First-principles data

C₉H₁₂OS₅ (P1̄, #2) by r2SCAN+rVV10 => closest C–H contact distance 1.09 Å, smallest carbon–carbon separation d_min 1.35 Å, closest C–O contact distance 1.42 Å, closest C–S contact distance 1.65 Å
K₂Li₂PaSe₄ (C2/m, #12) by r2SCAN+rVV10 => magnitude of e²qQ/h at the Li site 0.032 MHz, highest pure quadrupole resonance frequency of lithium 0.018 MHz
YCo₄Sn₁₂ (Im3̄, #204) by r2SCAN meta-GGA => Sn-site Vzz -21.4 ×10²¹ V/m², EFG asymmetry parameter η at the Sn site 0.32
NbCu₂ (P6/mmm, #191) by r2SCAN meta-GGA => N(EF) 0.25 per eV per atom
zero-dimensional perovskite Cs₄PbBr₆ by DFT (PBEsol) => mean atomic volume 42 Å3/atom [lab value: volume 42.84 Å³/atom (diffraction)]
BaSrNiF₆ (P3̄1c, #163) by r2SCAN+U => magnitude of e²qQ/h at the Sr site 54.6 MHz, highest pure quadrupole resonance frequency of strontium 9.10 MHz, Ni-site Vzz 0.034 ×10²¹ V/m², EFG asymmetry parameter η at the Ni site 0.00, magnitude of e²qQ/h at the Ni site 0.133 MHz, highest pure quadrupole resonance frequency of nickel 0.066 MHz
GaRuO4 (P21/c), (11-1) surface, ending in O over GaRuO2, from the bulk band edges by r2SCAN meta-GGA => E_vac − E_CBM 6.4 eV
Ta₅Fe (P4/mmm, #123) by HSE06 hybrid DFT => mean atomic volume 17 Å3/atom
InAsS4 (I-4), S on As's site by HSE06 hybrid DFT => ε(+1/0) − Ev 1.40 eV, Ec − ε(+1/0) 1.53 eV, ε(0/-1) − Ev 1.56 eV, Ec − ε(0/-1) 1.38 eV
PbZnF₆ (R3̄, #148) by HSE06 hybrid DFT => theoretical Eg^dir 4.09 eV, theoretical band gap including spin-orbit coupling 4.10 eV, theoretical minimum direct band gap with spin-orbit coupling 4.10 eV
Ba₂Au₃Al (Pmm2, #25) by r2SCAN meta-GGA => Fermi-level DOS including spin-orbit effects 0.58 per eV per atom
NiPtCuIn (F4̄3m, #216) by r2SCAN meta-GGA => Fermi-level DOS projected onto Ni 3d orbitals (per eV per Ni atom) 0.92, Fermi-level DOS projected onto Pt 5d orbitals (per eV per Pt atom) 0.35, Fermi-level DOS projected onto Cu 3d orbitals (per eV per Cu atom) 0.12, Fermi-level DOS projected onto In 5s orbitals (per eV per In atom) 0.053, Fermi-level DOS projected onto In 5p orbitals (per eV per In atom) 0.38